Computed values

When hexagonal Na3Sb is calculated with PET-OMAD-S (machine-learned potential), the softest optical mode frequency at q = 0 (negative if unstable) is 45.68 cm-1, the linear CTE α_avg (300 K) is 27.54 10⁻⁶/K, the CTE perpendicular to c at 300 K is 35.38 10⁻⁶/K, the linear thermal expansivity along c at 300 K is 11.87 10⁻⁶/K, the mean Gruneisen parameter ⟨γ⟩ (300 K) is 1.160 and the C_P(T = 300 K) is 99.48 J/(mol K).
When MgIn2VO6 (space group P1) is calculated with r2SCAN+U, the Cv (T = 50 K) is 23 J/(mol K), the Cv (T = 100 K) is 69 J/(mol K), the Cv (T = 200 K) is 149 J/(mol K), the Cv (T = 298 K) is 191 J/(mol K), the Cv (T = 600 K) is 232 J/(mol K) and the Cv (T = 1000 K) is 243 J/(mol K).
We ran PBEsol+DMFT on Hf2TiC3 (space group I4/mmm) (on the lattice of Hf2ZrC3) and found that its electronic specific heat coefficient C_el/T is 2.106 mJ/(mol K²).
When IrCo8 (space group I4/mmm) is calculated with PBEsol+DMFT, the electronic specific heat coefficient C_el/T is 86.967 mJ/(mol K²).
We ran DFT (r2SCAN) on Sc2Mo2C3 (space group C2/m) and found that its convex hull distance ΔE_hull is 0.0 meV/atom, its cohesive energy E_c is 6.55 eV per atom, its electronic density of states at the Fermi level N(E_F) is 0.32 per eV per atom, its unrenormalized Sommerfeld coefficient γ_0 is 5.32 mJ/(mol K²) and its volumetric mass density is 5.79 g/cm³.
When orthorhombic LaInO3 is calculated with DFT (r2SCAN), the average atomic volume at 300 K is 14.22 Å³/atom, the density at 300 K is 7.05 g/cm³, the static-lattice bulk modulus is 158 GPa, the bulk modulus at 0 K is 155 GPa, the bulk modulus at 300 K is 152 GPa and the heat capacity at constant pressure (T = 300 K) is 105.5 J/(mol K). When it is measured, the volume is 13.97 Å³/atom (295 K, diffraction).
We ran PBEsol+DMFT on CoCu3In4 (space group P4/mmm) and found that its electronic specific heat coefficient C_el/T is 16.568 mJ/(mol K²).
When Y2NiRh3 (space group R-3m) is calculated with DFT (r2SCAN), the convex hull distance ΔE_hull is 3 meV/atom, the cohesive energy E_c is 5.56 eV per atom, the electronic density of states at the Fermi level N(E_F) is 0.65 per eV per atom, the unrenormalized Sommerfeld coefficient γ_0 is 9.24 mJ/(mol K²) and the volumetric mass density is 8.92 g/cm³.